1. Cr2Ir in Cmcm, +3% biaxial strain in the (001) plane: PBEsol mean atomic volume 12.7 Å³/atom
2. BiY2O2 in I4/mmm, No. 139, (100) in-plane biaxial strain of -2.4%: SevenNet-l3i5 (machine-learned potential) mean atomic volume 20.2 Å³/atom
3. InZn2PS2 in P3m1, No. 156: r2SCAN+rVV10 mean atomic volume 21.6 Å³/atom
4. UAgLi2Cl8 in P-1, No. 2: r2SCAN+U mean atomic volume 27.8 Å³/atom
5. HgCd3Se4 in R3m, No. 160: mBEEF mean atomic volume 29.4 Å³/atom
6. TiRu2Ta in Fm-3m, No. 225: r2SCAN mean atomic volume 15.1 Å³/atom
7. rock-salt YAs in Fm-3m: HSE06 mean atomic volume 24.5 Å³/atom; vs experiment: volume = 24.21 Å³/atom (diffraction)
8. Ta16MnMg7O48 in Fmmm, No. 69: HSE06 mean atomic volume 11.4 Å³/atom
9. SnMoNbC in P-3m1, No. 164: PET-OMAD-S (machine-learned potential) mean atomic volume 15.0 Å³/atom
10. TiZrSrBaO6 in F-43m, No. 216, under uniaxial strain of +1.5% in the [001] direction: PET-OMAD-S (machine-learned potential) mean atomic volume 13.3 Å³/atom
11. Pd2Te in P63/mmc: PET-MAD-S 1.6 (machine-learned potential) mean atomic volume 19.7 Å³/atom
12. magnesium metaphosphate (MgP2O6) in C2/m, No. 12: PBEsol mean atomic volume 11.4 Å³/atom
13. Ru5Rh3 in Amm2: PBEsol mean atomic volume 13.4 Å³/atom
14. CrLi2NaO4 in I-42m, No. 121, pressurized to 5 GPa: MACE-MPA-0 (machine-learned potential) mean atomic volume 10.9 Å³/atom
15. GeBi2Te4 in R-3m, No. 166: rVV10 mean atomic volume 33.9 Å³/atom; vs experiment: volume = 29.61 Å³/atom (diffraction)
16. AuLi4NaO4 in C2/m, No. 12: r2SCAN mean atomic volume 10.8 Å³/atom
17. Al2In3As3Sb2 in R3m, No. 160, (10-10) in-plane biaxial strain of +1.5%: MACE-MPA-0 (machine-learned potential) mean atomic volume 30.1 Å³/atom
18. PbRuNbLi in F-43m, No. 216: SevenNet-0+D3(BJ) (machine-learned potential) mean atomic volume 16.1 Å³/atom
19. MgSr3Ba in C2/m, No. 12: r2SCAN mean atomic volume 50.8 Å³/atom
20. Fe17Tb2N3 in R-3m, No. 166: r2SCAN mean atomic volume 12.5 Å³/atom
21. tetragonal iron chromite: r2SCAN+U mean atomic volume 10.6 Å³/atom; vs experiment: FeCr2O4 (Fd-3m): volume = 10.50 Å³/atom (diffraction)
22. LuDy3O6 in Ia-3, No. 206: r2SCAN mean atomic volume 14.6 Å³/atom
23. Ru2RbCsO8 in C2/m, No. 12: r2SCAN mean atomic volume 19.5 Å³/atom
24. Zn16PdSc2 in R3m, No. 160: r2SCAN mean atomic volume 14.9 Å³/atom
25. InV3 in P4/mmm, No. 123: PBEsol mean atomic volume 14.8 Å³/atom
26. SbN9 in R-3, No. 148: PET-OMat-S+D3(BJ) (machine-learned potential) mean atomic volume 14.8 Å³/atom
27. CuAu-ordered Ga2AsP: r2SCAN mean atomic volume 21.4 Å³/atom
28. In3GaAs2Sb2 in Pmm2: N12 mean atomic volume 29.9 Å³/atom
29. ScZnSe2 in P4/mmm, No. 123: PBEsol mean atomic volume 19.6 Å³/atom
30. yttrium tantalate (YTaO4) in P2_1, No. 4: SevenNet-l3i5 (machine-learned potential) mean atomic volume 12.3 Å³/atom; vs experiment: YTaO4 (P2/c): volume = 12.21 Å³/atom (diffraction)
31. Mo6Ta in R-3m, No. 166: PBEsol mean atomic volume 15.6 Å³/atom
32. Ga3AlSb2PN in Pm: PBEsol mean atomic volume 20.6 Å³/atom